Calculated properties

## Y5AgSe4 (C2/m)
DFT (r2SCAN) results
E_above_hull: 15 meV/atom
cohesive energy (E_coh): 5.03 eV/atom
electronic density of states at the Fermi level N(E_F): 0.45 per eV per atom
band-structure Sommerfeld coefficient γ_band: 10.5 mJ/(mol K²)
crystallographic density D_x: 5.88 g/cc

## Li2B3O4F3 (P212121)
DFT (r2SCAN) results
Cv (T = 50 K): 29 J/(mol K)
Cv (T = 100 K): 64 J/(mol K)
Cv (T = 200 K): 127 J/(mol K)
Cv (T = 298 K): 174 J/(mol K)
Cv (T = 600 K): 247 J/(mol K)
Cv (T = 1000 K): 277 J/(mol K)

## amorphous Zr0.53La0.47O1.77
r2SCAN+rVV10 results
remark: a learned potential made the glass
vibrational contribution to the entropy at room temperature: 2.72 k_B per atom
zero-point energy: 58.8 meV/atom

## Pd12Cu6Sb (R-3)
DFT (r2SCAN) results
E_above_hull: 32 meV/atom
cohesive energy (E_coh): 4.10 eV/atom
electronic density of states at the Fermi level N(E_F): 0.59 per eV per atom
band-structure Sommerfeld coefficient γ_band: 26.6 mJ/(mol K²)
crystallographic density D_x: 10.95 g/cc
formation energy per atom including spin-orbit coupling: -0.145 eV/atom

## Co2Ta11Se8 (Pnnm)
DFT (r2SCAN) results
E_above_hull: 2 meV/atom
cohesive energy (E_coh): 6.21 eV/atom
electronic density of states at the Fermi level N(E_F): 0.42 per eV per atom
band-structure Sommerfeld coefficient γ_band: 21.0 mJ/(mol K²)
crystallographic density D_x: 11.21 g/cc
formation energy per atom including spin-orbit coupling: -0.632 eV/atom

## Ca2PtAu (Fm-3m)
PET-OMAD-S (machine-learned potential) results
frequency of the lowest Γ-point optical mode (negative values denote imaginary frequencies): 52.82 cm-1
linear CTE α_avg (300 K): 18.29 ×10⁻⁶ K⁻¹
Grüneisen γ(300 K): 1.896
molar heat capacity at constant pressure and 300 K: 99.40 J/(mol K)
S(298.15 K): 182.32 J/(mol K)

## CuAu3Zn8 (Fmmm)
DFT (r2SCAN) results
E_above_hull: 51 meV/atom
cohesive energy (E_coh): 2.29 eV/atom
electronic density of states at the Fermi level N(E_F): 0.31 per eV per atom
band-structure Sommerfeld coefficient γ_band: 8.9 mJ/(mol K²)
crystallographic density D_x: 10.16 g/cc
formation energy per atom including spin-orbit coupling: -0.138 eV/atom

## CaMgSnO4 (Imma)
DFT (r2SCAN) results
Cv (T = 50 K): 14.0 J/(mol K)
Cv (T = 100 K): 48.3 J/(mol K)
Cv (T = 200 K): 105.7 J/(mol K)
Cv (T = 298 K): 135.1 J/(mol K)
Cv (T = 600 K): 163.1 J/(mol K)
Cv (T = 1000 K): 170.1 J/(mol K)

## AuPd3 (I4/mmm)
PBEsol+DMFT results
γ_el: 17.100 mJ/(mol K²)

## Bi2Te2S (R3m)
r2SCAN+rVV10 results
vibrational entropy S_vib at T = 50 K: 47.5 J/(mol K)
vibrational entropy S_vib at T = 100 K: 108.0 J/(mol K)
vibrational entropy S_vib at T = 200 K: 185.5 J/(mol K)
vibrational entropy S_vib at T = 298 K: 233.5 J/(mol K)
vibrational entropy S_vib at T = 600 K: 319.5 J/(mol K)
vibrational entropy S_vib at T = 1000 K: 383.0 J/(mol K)

## Hf3FeZn (Fmmm)
DFT (r2SCAN) results
E_above_hull: 143 meV/atom
cohesive energy (E_coh): 5.10 eV/atom
electronic density of states at the Fermi level N(E_F): 0.91 per eV per atom
band-structure Sommerfeld coefficient γ_band: 10.75 mJ/(mol K²)
crystallographic density D_x: 11.87 g/cc
formation energy per atom including spin-orbit coupling: -0.059 eV/atom

## Mg2NF (I4_1/amd)
DFT (r2SCAN) results
mean atomic volume V_at (T = 300 K): 11.11 Å³/atom
mass density at room temperature: 3.05 g/cc
static-lattice bulk modulus: 106 GPa
0 K bulk modulus: 103 GPa
300 K bulk modulus: 102 GPa
C_p(300 K): 78.8 J/(mol K)
expt.: volume 11.00 Å³/atom (diffraction), density 3.07 g/cm³ (tetragonal, X-ray density, powder X-ray diffraction)

## NiAu3 (P4/mmm)
DFT (r2SCAN) results
E_above_hull: 54 meV/atom
cohesive energy (E_coh): 3.68 eV/atom
electronic density of states at the Fermi level N(E_F): 0.20 per eV per atom
band-structure Sommerfeld coefficient γ_band: 1.88 mJ/(mol K²)
crystallographic density D_x: 17.16 g/cc
formation energy per atom including spin-orbit coupling: 0.043 eV/atom

## CrFeIr2 (Pmmm), under biaxial strain of +1% in the (001) plane
PBEsol+DMFT results
γ_el: 34.576 mJ/(mol K²)

## rock-salt ScN (Fm-3m)
DFT-LDA results
linear CTE α_avg (300 K): 7.045 ×10⁻⁶ K⁻¹
Grüneisen γ(300 K): 1.704
molar heat capacity at constant pressure and 300 K: 37.56 J/(mol K)
S(298.15 K): 28.72 J/(mol K)
expt.: linear thermal expansion coefficient 8.4 10⁻⁶/K (face-centred cubic, 293 to 1343 K), heat capacity 37.1 J/(mol K) (298.15 K), standard entropy 30 J/(mol K)

## Ca2LaRu (Pnma)
DFT (r2SCAN) results
E_above_hull: 0.0 meV/atom
cohesive energy (E_coh): 3.76 eV/atom
electronic density of states at the Fermi level N(E_F): 0.60 per eV per atom
band-structure Sommerfeld coefficient γ_band: 5.64 mJ/(mol K²)
crystallographic density D_x: 4.25 g/cc

## KNaCdO2 (C2/c)
DFT (r2SCAN) results
vibrational entropy S_vib at T = 50 K: 18.5 J/(mol K)
vibrational entropy S_vib at T = 100 K: 52.5 J/(mol K)
vibrational entropy S_vib at T = 200 K: 110.0 J/(mol K)
vibrational entropy S_vib at T = 298 K: 152.5 J/(mol K)
vibrational entropy S_vib at T = 600 K: 234.0 J/(mol K)
vibrational entropy S_vib at T = 1000 K: 296.5 J/(mol K)

## Ag3GeSe2S2 (C2)
DFT (r2SCAN) results
vibrational entropy S_vib at T = 50 K: 68.8 J/(mol K)
vibrational entropy S_vib at T = 100 K: 145.6 J/(mol K)
vibrational entropy S_vib at T = 200 K: 255.2 J/(mol K)
vibrational entropy S_vib at T = 298 K: 328.8 J/(mol K)
vibrational entropy S_vib at T = 600 K: 464.0 J/(mol K)
vibrational entropy S_vib at T = 1000 K: 564.8 J/(mol K)

## Mg3PtO2(BO3)2 (C2/m)
DFT (r2SCAN) results
Cv (T = 50 K): 15 J/(mol K)
Cv (T = 100 K): 64 J/(mol K)
Cv (T = 200 K): 164 J/(mol K)
Cv (T = 298 K): 224 J/(mol K)
Cv (T = 600 K): 301 J/(mol K)
Cv (T = 1000 K): 329 J/(mol K)

## CoIrCuZn (F-43m)
PBEsol+DMFT results
γ_el: 104.80 mJ/(mol K²)

## SrCa2YTe4 (P2/m)
r2SCAN+rVV10 results
E_above_hull: 37 meV/atom
cohesive energy (E_coh): 4.42 eV/atom
electronic density of states at the Fermi level N(E_F): 0.29 per eV per atom
band-structure Sommerfeld coefficient γ_band: 5.36 mJ/(mol K²)
crystallographic density D_x: 4.97 g/cc
formation energy per atom including spin-orbit coupling: -1.822 eV/atom

## La3Ir3O11 (Pn-3)
DFT (r2SCAN) results
E_above_hull: 0.0 meV/atom
cohesive energy (E_coh): 5.99 eV/atom
electronic density of states at the Fermi level N(E_F): 0.24 per eV per atom
band-structure Sommerfeld coefficient γ_band: 9.5 mJ/(mol K²)
crystallographic density D_x: 9.06 g/cc
formation energy per atom including spin-orbit coupling: -2.232 eV/atom

## NbFeNi14 (P4/mmm)
DFT (r2SCAN) results
E_above_hull: 50 meV/atom
cohesive energy (E_coh): 4.82 eV/atom
electronic density of states at the Fermi level N(E_F): 1.16 per eV per atom
band-structure Sommerfeld coefficient γ_band: 43.5 mJ/(mol K²)
crystallographic density D_x: 9.14 g/cc

## PuBr2 (P-3m1)
r2SCAN+rVV10 results
E_above_hull: 37 meV/atom
cohesive energy (E_coh): 4.00 eV/atom
electronic density of states at the Fermi level N(E_F): 0.41 per eV per atom
band-structure Sommerfeld coefficient γ_band: 2.88 mJ/(mol K²)
crystallographic density D_x: 7.35 g/cc
formation energy per atom including spin-orbit coupling: -1.722 eV/atom